Calculated properties

Calculations on monoclinic Mg₃TeSe₂ in Cc with r2SCAN's bands fitted to HSE06's (with spin-orbit coupling) yield a band gap used in the calculation (HSE06 with spin-orbit coupling) of 3.09 eV.
Calculations on orthorhombic calcium chromium nitride (Ca₃CrN₄) in Pnma with r2SCAN+SOC yield a 900 K conductivity-to-relaxation-time ratio (undoped) of 0.00014 ×10¹⁸ per Ω m s.
With r2SCAN, we obtain for orthorhombic SrLaMg₄Pt₂ intermetallic in Amm2 an elastic stiffness C44 of 26.6 GPa, an elastic stiffness C55 of 26.4 GPa and an elastic stiffness C66 of 42.4 GPa.
With PBEsol, we obtain for orthorhombic Ba₂NiCu intermetallic in Amm2 a lowest Γ-point phonon frequency excluding acoustic modes (imaginary reported as negative) of 58.50 cm^-1.
Calculations on the (10-10) surface of YHg3 in P63/mmc (11.3 Å film) with HSE06 yield a computed band gap Eg of 0.00 eV. Experimentally, bulk YHg3 (P63/mmc) has a band gap of 0 eV (a metal, no gap).
Calculations on Y₀.₆In₀.₄O₁.₅ on 4H-SiC with r2SCAN with hybrid band edges (remark: a learned potential made the glass) yield a valence-edge offset (barrier for holes) of 2.202 eV.
Calculations on a R-3m As(0001)/Fm-3m Au(111) stack with r2SCAN+rVV10 yield a W_sep of 1.04 J/m^2, a shortest film–substrate distance of 2.55 angstrom and an interfacial contact potential of -0.725 eV.
Calculations on orthorhombic chromium(VI) oxide in Amm2 with r2SCAN+rVV10 yield a convex hull distance ΔE_hull of 101 meV per atom, a cohesive energy of the solid of 4.67 eV per atom and a ρ_calc of 2.88 g/cm³. As measured, CrO3 (Ama2) has a cohesive energy of 1733.6 kJ/mol (standard enthalpy of atomisation at 298 K). As measured, CrO3 (orthorhombic, Ama2) has a density of 2.82 g/cm³ (X-ray).
Calculations on monoclinic C₁₀H₁₈MnN₄O₁₀ in C2/m with HSE06 yield a computed minimum direct energy gap of 2.72 eV.
With HSE06, we obtain for a native Ge interstitial in trigonal potassium fluorogermanate a (-1/0) thermodynamic transition level above the valence band edge of 7.39 eV, a (-1/0) thermodynamic transition level below the conduction band edge of 1.35 eV, a (-2/-1) thermodynamic transition level above the valence band edge of 7.53 eV and a (-2/-1) thermodynamic transition level below the conduction band edge of 1.21 eV.
With r2SCAN, we obtain for tetragonal ScHf₂Ir₃ intermetallic in P4/mmm a plasma energy of 4.96 eV, a Fermi velocity vF (rms) of 5.59 ×10⁵ m/s, a ρ0 × λ of 12.6 ×10⁻¹⁶ Ω m², an ωp,min of 3.54 eV, a largest principal value of ωp of 6.97 eV and a figure of merit ρλ along the optimal transport axis of 7.09 ×10⁻¹⁶ Ω m².
Calculations on Sr2TiSnO6 in C2/m with r2SCAN yield a Frohlich constant for electrons of 2.36, a polaronic binding energy of a conduction electron of 180 meV, a valence-band Fröhlich constant of 3.81 and an E_bind of the hole polaron of 297 meV.
With r2SCAN+SOC, we obtain for RbCd4As3 in R-3m (remark: The undoped crystal's own electrons and holes change the coefficient by 10 μV/K or more up to 10¹⁹ per cm³ at 300 K, up to 10²⁰ at 600 K and up to 10²⁰ at 900 K, and the second set's often at heavier doping and lower temperature too. Those values, of which some even have their sign reversed, hang on the gap, and on giving electrons and holes the same relaxation time. r2SCAN usually makes a gap too narrow) an intrinsic Saa(300 K) of -105 μV/K, an intrinsic Saa(600 K) of -85 μV/K, an intrinsic Saa(900 K) of -73 μV/K, a thermoelectric power of the undoped crystal parallel to the c axis at 300 K of 189 μV/K, a thermoelectric power of the undoped crystal parallel to the c axis at 600 K of 173 μV/K and a thermoelectric power of the undoped crystal parallel to the c axis at 900 K of 140 μV/K.
Calculations on tetragonal FeCu₂Al₃ intermetallic in P4/mmm with r2SCAN yield an electronic density of states at the Fermi level N(EF) of 0.17 per eV per atom.
Calculations on tetragonal Zn₂GeSe₄ in I-42m with r2SCAN yield a mean on-site force constant Φii of Zn of 96 N/m, a mean on-site force constant Φii of Ge of 215 N/m and a mean on-site force constant Φii of Se of 131 N/m.
With r2SCAN+U+rVV10, we obtain for monoclinic MnGeO₂ in P2₁ (remark: elastically unstable) an elastic stiffness C46 of 0.1 GPa.
With rSCAN, we obtain for tetragonal vanadium tungsten cobalt antimonide (VWCo₂Sb₂) in P-4m2 (remark: doubtful: it includes the strain energy of another functional's geometry) an enthalpy of formation of 0.06 eV per atom.
Calculations on S-site N in monoclinic Cu₂ZnSiTeS₃ in Cm (crystallographic site 2a located at 0.86, 0, 0.71) with r2SCAN with HSE06 band edges (remark: further charges may be stable) yield a number of unpaired electrons (q = 0) of 1 and a number of unpaired electrons (q = -1) of 0.00.
Calculations on orthorhombic SrMg₅Ir₂ intermetallic in Immm with r2SCAN yield a plasma energy of 4.26 eV, a Fermi velocity vF (rms) of 6.56 ×10⁵ m/s, a ρ0 × λ of 19.2 ×10⁻¹⁶ Ω m², an ωp,min of 3.95 eV, a largest principal value of ωp of 4.50 eV and a figure of merit ρλ along the optimal transport axis of 16.5 ×10⁻¹⁶ Ω m².
With r2SCAN, we obtain for Ca5Si3 in I4/mcm a plasma energy of 0.83 eV, a Fermi velocity vF (rms) of 1.78 ×10⁵ m/s, a ρ0 × λ of 159 ×10⁻¹⁶ Ω m², an ωp,min of 0.76 eV, a largest principal value of ωp of 0.87 eV and a figure of merit ρλ along the optimal transport axis of 158 ×10⁻¹⁶ Ω m².
With r2SCAN+rVV10, we obtain for a R-3c Ni₃C(01-12)/Cmcm MgTi₂O₅(001) stack a shortest film–substrate distance of 1.82 angstrom and an interfacial dipole shift of 0.14 eV.
With r2SCAN, we obtain for orthorhombic Mn₄NiPt₅ intermetallic in Pmmm a density of states at the Fermi level with spin-orbit coupling of 0.49 per eV per atom and a cohesive energy with SOC of 4.93 eV per atom.
With r2SCAN, we obtain for triclinic Ag₂HgSiSeTe₃ in P1 (remark: doubtful) a hole conductivity effective mass (directional harmonic mean) of 0.357 m_0.
Calculations on W on Ti's site in amorphous TiO2 with HSE06 (remark: this method failed its lab check; a learned potential made the glass) yield a standard deviation of the (+2/+1) trap level above EV among sites of 0.14 eV, a standard deviation of the (+1/0) trap level above EV among sites of 0.28 eV and a standard deviation of the (+2/0) trap level above EV among sites of 0.14 eV.